Simulation summary

compound, space group, system, method, cell volume per atom [Å3/atom], measured
Co2CrTi3(PO4)6, #146, -, r2SCAN+U, 12.1, -
LuCuGa2, #63, -, r2SCAN, 16.8, -
Ag8SnSe6, #31, -, r2SCAN, 23.2, volume 22.80 Å³/atom (diffraction)
RbK2NaBr4, P2/m, -, PBEsol, 34.3, -
ilmenite-type CdSnO3, -, "biaxial ε∥ = -1.2%, (10-10) plane", r2SCAN, 12.8, -
AgHg3BiO6, #167, -, PBEsol, 15.9, -
Pd8Sn2B, #71, -, r2SCAN, 15.2, -
Cd2PdPtH8, C2/m, -, r2SCAN+SOC, 10.0, -
SiSb4, P2/c, -, r2SCAN+rVV10, 28.8, -
MnFeAs, Pnma, -, r2SCAN, 14.5, MnFeAs (P4/nmm): volume 14.00 Å³/atom (diffraction)
K2MnSn3O8, #160, -, HSE06, 16.3, -
ordered Mg0.25Zn0.75Po, #215, -, HSE06, 33.3, -
Ti2GaC MAX phase, -, uniaxially strained by -2.4% along [0001], PBEsol, 13.2, -
ordered RuGe0.5Si0.5, #123, -, r2SCAN, 13.0, -
BaSc2Te4O12, #2, uniaxially strained by -3.6% along [100], PBEsol, 16.5, -
ordered CuGa0.5Al0.5Se1.5S0.5, #1, -, PET-OMat-S (machine-learned potential), 21.4, -
Ce3PbSn6, #65, -, r2SCAN, 27.9, -
CoN, #216, uniaxially strained by -3% along [110], HSE06, 9.2, -
ordered Ba0.5Sr0.5AgAuSnSe4, #3, "biaxial ε∥ = -2%, (001) plane", PET-MAD-S 1.6 (machine-learned potential), 27.8, -
MnFePtNi, Pmmm, at 4.5 GPa, PET-OMat-S (machine-learned potential), 11.7, -
Ir4Si3, #139, -, r2SCAN, 13.4, -
KScSe2, R-3m, -, r2SCAN+rVV10, 25.7, -
CdIn2SiO6, #148, -, PET-MAD-S 1.6 (machine-learned potential), 11.4, -
In2W2N3, #194, spin polarisation off, r2SCAN, 13.8, -
HoCr2Si2, #139, -, r2SCAN, 16.7, volume 16.07 Å³/atom (diffraction)
C6H5BrN2, P-1, -, r2SCAN+D3(BJ), 12.1, -
MgMoN2, #194, under 12 GPa, TM, 9.2, "MgMoN2 (P63/mmc) at ambient pressure: volume 9.68 Å³/atom (298 K, diffraction)"
C34H32N2O4, #2, -, r2SCAN+rVV10, 8.8, -
ScZr4As5, #71, -, r2SCAN, 20.3, -
Co4Ni4Pd, I4/mmm, -, r2SCAN, 11.2, -
LiAc2TcO6, #14, -, r2SCAN, 12.8, -
AgCu2Sn2, #187, -, HSE12s, 19.9, -